{"formula": "hexagonal F6Rb2U", "sg": "P-62m, hexagonal", "xc": "BEEF-vdW", "volume [Å³ per atom]": 18.1, "measured": "F6Rb2U (Cmcm): volume 17.70 Å³/atom (diffraction)"}
{"formula": "triclinic C9H11NO3", "sg": "P1, triclinic", "xc": "optB88-vdW", "volume [Å³ per atom]": 8.8, "measured": "volume 9.32 Å³/atom (173 K, diffraction)"}